First-principles data

Task: estimate the r²SCAN result for Ta3B2 (P4/mbm) (remark: metallic, and in good metals electrons carry most of the heat).
Answer: electronic thermal conductivity by Wiedemann Franz at 300 K 79 W/(m K), bulk over shear modulus 1.37, longitudinal sound speed 6.00 km/s, transverse sound speed 3.65 km/s, mean sound speed 4.03 km/s, Debye temperature 516 K and minimum lattice thermal conductivity 1.4 W/(m K)

Task: estimate the r²SCAN result for Y2HfCu4Ge4 (Immm).
Answer: interband ε2 (0.5 eV) 26, interband ε2 (0.75 eV) 29, interband ε2 (1 eV) 26, interband ε2 (1.25 eV) 26, interband ε2 (1.5 eV) 20 and interband ε2 (2 eV) 18

Q: What does r²SCAN give for a (001) slab of NbScGe (P4/nmm) (remark: on (001), next to Sc)?
A: The barrier to splitting adsorbed CH4 in r2SCAN is 1.12 eV, the barrier to splitting gaseous CH4 in r2SCAN is 0.935 eV, the energy of CH4's fragments side by side in r2SCAN is 0.07 eV and the transition-state energy for splitting CH4 in r2SCAN is 0.94 eV.

Task: estimate the r²SCAN result for AlCsS₂ (C2/c).
Answer: formation energy -1.57 eV/atom

Task: estimate the r²SCAN result for CoMnNbHf (F4̄3m).
Answer: states at Fermi level with spin-orbit coupling 0.45 per eV per atom and cohesive energy with spin-orbit coupling 5.17 eV/atom

Q: What does r2SCAN shifted to the HSE06 gap give for BaScO₅As (C2/c)?
A: The refractive index at long wavelengths is 1.82, the electronic permittivity is 3.32, the refractive index at 589 nm is 1.85, the birefringence at long wavelengths is 0.124, the birefringence at 589 nm is 0.135 and the Abbe number is 44.

Task: estimate the HSE06 result for RbAg2BiCl6 (R3).
Answer: calculated least direct gap 3.91 eV, calculated band gap with spin-orbit coupling 2.91 eV and calculated least direct gap with spin-orbit coupling 2.96 eV

Task: estimate the r2SCAN+SOC result for hole carriers in C₁₀H₁₄CuIS₂ (C2/m) (remark: The holes are so heavy that they may hop rather than move in bands, which the calculation assumes).
Answer: Seebeck coefficient at 300 K (doping 1e+18 per cm³) 710 μV/K, Seebeck coefficient at 300 K (doping 1e+19 per cm³) 512 μV/K, Seebeck coefficient at 300 K (doping 1e+20 per cm³) 312 μV/K and Seebeck coefficient at 300 K (doping 1e+21 per cm³) 90 μV/K

Q: What does DD-RSH-CAM give for a Se vacancy in SbAsTeSe₂ (R3m) (site 3a at 0 0 0.39) (remark: further charges may be stable)?
A: The transition level above valence band (+2/+1) is 0.33 eV, the transition level below conduction band (+2/+1) is 0.00 eV, the transition level above valence band (+1/0) is 0.33 eV and the transition level below conduction band (+1/0) is 0.00 eV.

Q: What does HSE06 give for ZnSiSe₃ (R3̄)?
A: The lowest optical phonon at the zone centre (negative if imaginary) is 65.45 cm⁻¹.

Q: What does PBEsol give for AgAuTi₄ (P4/mmm)?
A: The lowest optical phonon at the zone centre (negative if imaginary) is 73.26 cm⁻¹, the resistivity from phonons at 300 K (in the basal plane) is 44.36 μΩ cm, the resistivity from phonons at 300 K (along c) is 40.97 μΩ cm, the electron-phonon coupling constant λ is 0.639 and the electrons' mean free path at 300 K is 4.884 nm.

Task: estimate the r2SCAN+rVV10 result for Na4P2Se6 (Cmce).
Answer: energy above hull 0.0 meV/atom, cohesive energy 3.16 eV/atom and density 3.40 g/cm³

Q: What does r²SCAN give for a (001) slab of BeCu₂SiS₄ (I4̄2m) (terminated by a half layer of Cu, with 2 S beneath)?
A: The outer atoms move out from slab middle (Cu) is -0.87 Å.

Q: What does r²SCAN give for Pb₂BaIF₅ (P4/nmm)?
A: The strongest infrared line is 131 cm-1, the strongest infrared line's intensity is 839 km/mol, the total infrared intensity is 2903 km/mol and the highest polar longitudinal frequency is 373 cm-1.

In the lab, MgTe (P63mc) shows a volume of 33.00 Å³/atom (diffraction).
Q: What does r²SCAN give for zincblende MgTe?
A: The volume is 33.8 Å³/atom.

Task: estimate the r2SCAN+rVV10 result for C₁₇H₁₉IrOS (P1̄).
Answer: cohesive energy with spin-orbit coupling 4.92 eV/atom

Task: estimate the r²SCAN result for Cu2Zn (Cmcm).
Answer: resistivity times mean free path along worst axis 9.07 ×10⁻¹⁶ Ω m²

Task: estimate the HSE06 result for Ba₂GeSb₄S₁₀ (P4₂/mbc).
Answer: calculated band gap 1.85 eV

Q: What does r²SCAN give for a (110) slab of Ga₅W₂ (P4/mbm) (terminated by 2 Ga (out of WGa₂), with W (out of WGa₂) and 2 Ga beneath)?
A: The surface energy is 1.47 J/m2.

Task: estimate the r2SCAN+rVV10 result for La₂CaO₂ (I4/mmm).
Answer: states at the Fermi level 0.51 per eV per atom

Q: What does r2SCAN+rVV10 give for C₁₀H₆N₂O₄Se₂ (P2₁/c)?
A: The electron density of states mass is 11 m_e, the effective density of conduction states at 300 K is 8.6e+20 per cm³, the distance to the next conduction band is 0.00 eV, the hole mass is 10 m_e, the hole density of states mass is 15 m_e and the effective density of valence states at 300 K is 1.4e+21 per cm³.

Q: What does r2SCAN+rVV10 give for melt-quenched amorphous Al2O3-MgO-La2O3 (molar ratio 56.5:38.7:4.8) (remark: a learned potential made the glass; this method failed its lab check; its conductivities tend to be low)?
A: The Allen-Feldman thermal conductivity at 300 K is 1.33 W/(m K) and the thermal diffusivity at 300 K is 0.544 mm²/s.

Q: What does vdW-DF3-opt1 give for Al₄Ga₃ZnLa₂ (P4̄m2)?
A: The volume is 19.9 Å³/atom.

Task: estimate the r²SCAN result for Zn₂MgS₃ (Imm2) (at 300 K).
Answer: frequency below which heat is carried (50%) 46 cm-1 and frequency below which heat is carried (90%) 107 cm-1